1. rhombohedral Mg₄Au₃ [R3̄m]: r2SCAN meta-GGA imaginary part of the dielectric constant due to interband transitions at 0.5 eV 38, imaginary part of the dielectric constant due to interband transitions at 0.75 eV 47, imaginary part of the dielectric constant due to interband transitions at 1 eV 53, imaginary part of the dielectric constant due to interband transitions at 1.25 eV 51, imaginary part of the dielectric constant due to interband transitions at 1.5 eV 33, imaginary part of the dielectric constant due to interband transitions at 2 eV 19
2. InOCl on GeI2: HSE06 with r2SCAN's spin-orbit shift theoretical Eg(GeI₂) 2.66 eV, theoretical Eg(InOCl) 4.25 eV
3. triclinic Ta₂Te₉ [P1̄]: r2SCAN+rVV10 net magnetic moment μ 0.00 μB per atom
4. Ba12Pt5P [C2/m]: r2SCAN+rVV10 heat of formation -0.70 eV atom⁻¹
5. AsOF [Pna21]: r2SCAN+rVV10 valence-band separation Ev1 − Ev2 0.10 eV
6. orthorhombic Ce₃Si₄ [Immm]: r2SCAN meta-GGA maximum on-site magnetic moment 1.04 μB, saturation magnetisation μ_0M_s 0.14 T, magnitude of the spin polarization at the Fermi level 0.00 %
7. monoclinic ScGe₂SbS₅ [Cm]: optB88-vdW (remark: without LO-TO splitting) top zone-centre optical mode 284 cm^-1
8. HfZrRh2As2 [P-4m2]: PET-OMat-S (machine-learned potential) heat of formation -0.98 eV atom⁻¹
9. orthorhombic ordered Cs₀.₇₅K₀.₂₅I [Cmmm]: r2SCAN+D4 relative permittivity εr (electronic contribution, averaged over directions) 2.679, directionally averaged long-wavelength refractive index 1.637
10. rock salt rubidium bromide: optB86b-vdW mean atomic volume 40.3 Å3/atom; vs experiment: volume = 40.65 Å³/atom (diffraction)
11. monoclinic Zr₂Pd₂Ga₃ [C2/m]: r2SCAN meta-GGA ratio of absorption cross-section to particle volume for a small sphere suspended in water at wavelengths of 400 to 700 nm 16 μm²/μm³, ratio of absorption cross-section to particle volume for a small sphere suspended in water at wavelengths of 700 to 1350 nm 5.1 μm²/μm³
12. TbPdZn [P-62m]: r2SCAN meta-GGA zinc electric field gradient (Vzz) 1.16 ×10²¹ V/m², asymmetry parameter of the electric field gradient at Zn 0.94, size of the Zn NMR quadrupolar coupling CQ 3.42 MHz, highest-frequency Zn NQR line 0.912 MHz
13. orthorhombic InRh₃O₆ [Cmmm]: r2SCAN meta-GGA incompressibility K 217 GPa
14. Fe2P2N3Br3 [P1]: r2SCAN meta-GGA net magnetic moment μ 0.00 μB per atom
15. chalcopyrite AgInS2 [I-42d], Mo on Ag's site: r2SCAN, against HSE06's band edges deepest defect level measured from the nearest band edge 0.43 eV, defect-related photoluminescence (PL) peak energy 0.84 eV, classical capture barrier 0.49 eV
16. bcc tantalum metal, Si–vacancy pair moving on the Ta sublattice: r2SCAN meta-GGA migration barrier in all three dimensions 0.92 eV, highest transition state energy for dopant hopping 0.82 eV, activation energy for diffusion (Ea) 3.44 eV, formation energy ΔEf per vacancy 3.05 eV, Eb (solute–vacancy, positive = attractive) 0.52 eV
17. rhombohedral LiCuF₂ [R3̄m]: HSE06 hybrid DFT theoretical bandgap 3.62 eV
18. BaCoAm2S5 [I4/mcm]: r2SCAN meta-GGA NN Co–S separation 2.23 Å, NN Am–S separation 2.78 Å, NN Ba–S separation 3.34 Å
19. Sm3NiSi2 [Pnma]: r2SCAN meta-GGA shear modulus of elasticity 42.8 GPa, E 108 GPa, Poisson coefficient 0.26, ρ_calc 6.76 g/cm^3, incompressibility K 74.5 GPa, universal anisotropic index 0.41
20. TiCoSi [P-62m]: r2SCAN+rVV10 ρ_calc 5.85 g/cm^3, E_coh 5.66 eV atom⁻¹, density of states at the Fermi level 0.391 per eV per atom
21. tetragonal BaLa₂ZnS₅ [I4/mcm], electrons: HSE06 + SOC S (900 K, doping 1e+18 cm⁻³) -568 μV K⁻¹, S (900 K, doping 1e+19 cm⁻³) -372 μV K⁻¹, S (900 K, doping 1e+20 cm⁻³) -189 μV K⁻¹, S (900 K, doping 1e+21 cm⁻³) -51 μV K⁻¹
22. orthorhombic TiIrGe [Ima2]: r2SCAN meta-GGA theoretical Eg^SOC 0.00 eV; vs experiment: TiIrGe (Pnma): band gap = 0 eV (a metal, no gap)
23. Cr2P [Pnma]: r2SCAN meta-GGA plasma frequency 1.55 eV, RMS Fermi velocity 1.33 ×10⁵ m/s, ρ·λ 30.5 ×10⁻¹⁶ Ω m², minimum plasma frequency 1.37 eV, max. plasma freq. 1.79 eV, product of bulk resistivity and mean free path (ρ0λ) along the optimal axis 24.9 ×10⁻¹⁶ Ω m²
24. orthorhombic CaYNiF₇ [Pmn2₁]: r2SCAN+U theoretical lowest direct bandgap 5.39 eV
25. orthorhombic CaSnSSe [Pmm2]: DFT (PBEsol) frequency of the lowest Γ-point optical mode (negative values denote imaginary frequencies) 35.04 cm^-1
26. Fm-3m ThN(100) on F-43m ZnS(100), fit 2: r2SCAN+rVV10 (remark: this method failed a lab check: work of separation) work of separation (WoS) 1.80 J m-2
27. La2HfPt3Ge4 [P-4m2]: r2SCAN meta-GGA 5d-projected local density of states at the Fermi level per eV per lanthanum atom 0.41, 4f-projected local density of states at the Fermi level per eV per lanthanum atom 0.078, 5d-projected local density of states at the Fermi level per eV per hafnium atom 0.83, 5d-projected local density of states at the Fermi level per eV per platinum atom 0.23, 4s-projected local density of states at the Fermi level per eV per germanium atom 0.030, 4p-projected local density of states at the Fermi level per eV per germanium atom 0.24
28. tetragonal La₂Rh₃PtSn₄ [P4̄m2]: r2SCAN meta-GGA N(EF) including spin-orbit coupling 0.74 per eV per atom
29. orthorhombic Ba₂CaBi₂ [Cmc2₁]: r2SCAN+rVV10 constant-volume specific heat capacity at 298 K 0.167 J g⁻¹ K⁻¹
30. HfPd2Zn [Fm-3m]: r2SCAN meta-GGA Hf 5d orbital occupancy per atom 3.0, Hf 5d-band center vs. EF (occupied states) -3.03 eV, Pd 4d orbital occupancy per atom 9.3, Pd 4d-band center vs. EF (occupied states) -3.78 eV, Zn 3d orbital occupancy per atom 10, Zn 3d-band center vs. EF (occupied states) -7.35 eV
31. cubic Ta₆FeGa [Pm3̄]: r2SCAN meta-GGA (remark: metallic, and in good metals electrons carry most of the heat) B/G 2.00, longitudinal wave speed cL 4.62 km/s, transverse wave speed cT 2.53 km/s, average sound speed v_avg 2.82 km/s, Debye temperature θD 328 K, minimum lattice thermal conductivity κ_min 0.82 W m⁻¹ K⁻¹
32. trigonal Mg₂ZnO₃ [P3̄m1], S interstitial: r2SCAN, against HSE06's band edges donor ionisation energy (EC − ED) 3.19 eV, acceptor ionization energy 4.92 eV, deepest defect level measured from the nearest band edge 1.78 eV